Compound	Space group	Case	experiment	Theory	Remark	Result
ε-silver vanadium oxide	-	vacant O site (Va_{O}), Wyckoff site 4i, x = 0.18, y = 0, z = 0.02	-	r2SCAN with HSE06 band edges	further charges may be stable	(2+/+) level relative to the valence band maximum 1.49 eV; (2+/+) level's depth below the conduction band minimum 0.41 eV
Hf2PdCu3	P4mm	-	-	r²SCAN	-	net spin magnetisation including spin-orbit coupling 0.13 μB per formula unit
KCuP3O9	P1	-	-	r2SCAN+U	-	fully spin-polarised energy range at the top of the valence band 0.40 eV; CBM offset between the two spin channels 2.91 eV
platinum(II) sulfate	I222	-	-	r2SCAN+SOC	-	valence-band spin splitting Δv 19 meV; valence-band spin-splitting coefficient α 0.10 eV Å; conduction band spin-splitting energy 9 meV; spin-splitting strength α in the conduction band 0.16 eV Å
AgMg2InSe4	Cm	Al substituting for Mg (AlMg), 2a (0.74, 0, 0.09)	-	HSE	-	(+/0) level relative to the valence band maximum 1.13 eV; (+/0) level's depth below the conduction band minimum 0.03 eV
Zr2IrCu	P2_1/m	-	-	r²SCAN	-	average volume of zirconium atoms by Bader partitioning 14.2 Å³; average volume of iridium atoms by Bader partitioning 26.2 Å³; average volume of copper atoms by Bader partitioning 17.4 Å³
Ba2Bi3	Immm	-	band gap 0 eV (a metal, no gap)	r2SCAN+rVV10	-	calculated band gap 0.00 eV
Cs4Sn3PbSb4	P3m1	ε_biax = -2.4% in the (10-10) plane, all other strains zero	-	GGA-PBEsol	without LO-TO splitting	highest phonon wavenumber at q = 0 (without LO–TO splitting) 164 cm^-1
La3YO6	R-3	temperature: 600 K	-	r²SCAN	-	heat-carrier mean free path (median) 41 nm; median group velocity of heat-carrying phonons 2.6 km/s; median phonon lifetime (heat-carrying modes) 12 ps
RbCoHfS3	P2_1/m	-	-	HSE	-	calculated band gap 1.24 eV
Na3LiBe2F8	P2_1/c	-	-	r²SCAN	-	energy above hull (E_hull) 0.0 meV per atom; E_coh 4.66 eV per atom; density ρ 2.69 g/cm³
(110)-oriented CuHg2AlTe4 surface	Pmn2_1	outermost layer CuTe, subsurface HgTe	-	r2SCAN+rVV10	-	Δz of surface Te (positive away from the slab center) 0.16 angstrom; Δz of surface Cu (positive away from the slab center) -0.73 angstrom